Computed values

Li$_2$ScGaO$_4$ (I$\bar{4}$m2)
functional: r²SCAN
E$_f$: -2.7 eV atom⁻¹

rutile FeO$_2$, spin polarization neglected
functional: r²SCAN
ρ: 5.70 g/cm3
cohesive energy: 4.67 eV atom⁻¹
total DOS at the Fermi energy: 0.545 per eV per atom

2H-LiNbS$_2$
functional: r²SCAN+rVV10
magnetic moment per atom: 0.0 μB per atom

RbMnO$_2$ (Cmcm)
functional: r²SCAN+rVV10
E(lowest non-FM order) − E(FM): -78 meV per magnetic atom

KMnF$_4$ (P$\bar{1}$)
functional: r²SCAN+rVV10
remark: the magnetic order is undecided
magnetic moment per atom: 0.0 μB per atom

BaCuAu (P6$_3$/mmc), wavelength: 633, thickness: 10
functional: r²SCAN
CIE 1976 colour parameter b*: -1
C*$_{ab}$: 7
solar absorptance of a flat surface: 48 %
visible light transmission (VLT) at 10 nm film thickness: 40 %
hyperbolic bandwidth: 0.00 eV
variation of reflectance R with polarisation at 633 nm: 25 points

MnAsO4 (C2/c)
functional: r²SCAN+U
ρ: 4.54 g/cm3

Os (P6$_3$/mmc), pressure: 4.5 GPa
functional: GGA-PBEsol
room-temperature resistivity: 7 uOhm cm
experiment: Os (P63/mmc) at ambient pressure: resistivity = 8.1 μΩ cm (polycrystal, 273 K, handbook value)

MnPS$_3$ (C2/m)
functional: r²SCAN+rVV10
electron effective mass: 1.18 m_0

LaCrC$_2$ (Pnma)
functional: r²SCAN
r.m.s. velocity on the Fermi surface: 3.05 10⁵ m/s

Pb3ScCl9 (R-3)
functional: r²SCAN, of the electrons alone, at long wavelengths
refraction index: 2.001
optical anisotropy Δn: 0.033

2H graphite (C), biaxial ε$_∥$ = -1%, (0001) plane
functional: r²SCAN+rVV10
volume: 9 A^3/atom
experiment: unstrained C (P63/mmc): volume = 8.82 Å³/atom (diffraction)

CsRbSiTe$_3$ (C2/m)
functional: r²SCAN+rVV10
E$_f$: -0.8 eV atom⁻¹

beta′-MgAg, pressure: 5 GPa
functional: GGA-PBEsol
density of states N(E) averaged over approximately E$_F$ ± 0.2 eV: 0.266 states/eV per atom
average band velocity magnitude at E$_F$: 12.83 10⁵ m/s
Hill shear modulus: 38.01 GPa
Young's modulus E in the Hill approximation: 100.7 GPa
elastic constant C$_{11}$: 116.5 GPa
elastic constant C$_{12}$: 84.78 GPa
experiment: MgAg (beta', Pm-3m) at ambient pressure: C11 = 83.8 GPa (single crystal, 300 K), C12 = 56.35 GPa (single crystal, 300 K)

Eu3W2N7 (I4/mmm)
functional: GGA-PBE
E$_f$: -0.8 eV atom⁻¹

KLiAl2Sb2 (P-6m2)
functional: r²SCAN+rVV10
electron effective mass: 0.35 m_0